We ran PET-OMAD-S (machine-learned potential) on hexagonal ordered Si0.5Sn0.5 in P-6m2 and found that its standard entropy at 298.15 K is 32.58 J/(mol K).
When wurtzite BeO in P63mc (at 12 GPa) is calculated with PBEsol, the standard entropy at 298.15 K is 13.134 J/(mol K). In the lab, BeO (bromellite, P63mc) at ambient pressure shows a standard entropy of 3.37 cal/(mol K) (298 K).
When tetragonal Al1 Na1 Si1 in P4/nmm (under 4 GPa pressure) is calculated with PBEsol, the standard entropy at 298.15 K is 77.61 J/(mol K).
We ran PET-OMAD-S (machine-learned potential) on tetragonal ordered Sc0.75Ga0.25N in I4/mmm and found that its standard entropy at 298.15 K is 35.20 J/(mol K).
We ran PBEsol on Be in P63/mmc and found that its standard entropy at 298.15 K is 8.750 J/(mol K). Experiment gives Be (P63/mmc) a standard entropy of 9.5 J/(mol K) (298.15 K, evaluated compilation).
We ran PBEsol on trigonal ordered Cd0.5Zn0.5S0.5Se0.5 in P3m1 and found that its standard entropy at 298.15 K is 74.52 J/(mol K).
We ran PET-OMAD-S (machine-learned potential) on trigonal Bi2 Ca1 Sr2 in P-3m1 and found that its standard entropy at 298.15 K is 242.85 J/(mol K).
When trigonal ordered Mg0.5Zn0.5Te in P3m1 is calculated with PBEsol, the standard entropy at 298.15 K is 81.10 J/(mol K).
We ran PBEsol on hcp magnesium metal (Mg) and found that its standard entropy at 298.15 K is 31.51 J/(mol K). Experimentally, it has a standard entropy of 32.7 J/(mol K) (hcp, 298 K).
When w-boron nitride (BN) in P63mc (under 16 GPa pressure) is calculated with PBEsol, the standard entropy at 298.15 K is 6.334 J/(mol K). In the lab, BN (phase not stated) at ambient pressure shows a standard entropy of 3.54 cal/(mol K) (298 K).
We ran PET-OMAD-S (machine-learned potential) on hexagonal tungsten carbide (WC) and found that its standard entropy at 298.15 K is 32.24 J/(mol K). Measurements on it find a standard entropy of 7.74 cal/(mol K) (298 K).
We ran PET-OMAD-S (machine-learned potential) on matlockite-type BaFCl (under 3 GPa pressure) and found that its standard entropy at 298.15 K is 101.67 J/(mol K).
When trigonal ordered Cd0.5Zn0.5S in P3m1 is calculated with PBEsol, the standard entropy at 298.15 K is 66.74 J/(mol K).
We ran PET-OMAD-S (machine-learned potential) on hcp ruthenium metal (Ru) in P63/mmc (under 6 GPa pressure) and found that its standard entropy at 298.15 K is 26.03 J/(mol K). Experimentally, Ru (P63/mmc) at ambient pressure has a standard entropy of 6.839 cal/(mol K) (298.15 K).
We ran PET-OMAD-S (machine-learned potential) on trigonal Ag1 Al1 in P-3m1 and found that its standard entropy at 298.15 K is 71.32 J/(mol K).
We ran PBEsol on trigonal As2 Cd2 Sr1 in P-3m1 and found that its standard entropy at 298.15 K is 208.40 J/(mol K).
We ran PET-OMAD-S (machine-learned potential) on rhombohedral Lu1 Rb1 S2 in R-3m and found that its standard entropy at 298.15 K is 153.32 J/(mol K).
We ran PET-OMAD-S (machine-learned potential) on rhombohedral sodium yttrium sulfide (NaYS2) in R-3m and found that its standard entropy at 298.15 K is 122.76 J/(mol K).
When trigonal Se2 Sn3 Te1 in P-3m1 is calculated with PBEsol, the standard entropy at 298.15 K is 290.34 J/(mol K).
When rhombohedral zinc germanium nitride (ZnGeN2) in R-3m is calculated with PET-OMAD-S (machine-learned potential), the standard entropy at 298.15 K is 78.60 J/(mol K).
We ran PBEsol on rhombohedral sodium indate (NaInO2) in R-3m and found that its standard entropy at 298.15 K is 88.16 J/(mol K).
When SnSi2 in P3m1 is calculated with PET-OMAD-S (machine-learned potential), the standard entropy at 298.15 K is 85.74 J/(mol K).
When tetragonal Ag2 Sc1 in I4/mmm is calculated with PET-OMAD-S (machine-learned potential), the standard entropy at 298.15 K is 113.22 J/(mol K).
We ran PBEsol on 4H hexagonal elemental silver (Ag) and found that its standard entropy at 298.15 K is 41.37 J/(mol K). In the lab, Ag (Fm-3m) shows a standard entropy of 10.2 cal/(mol K) (298 K, heat capacity integration).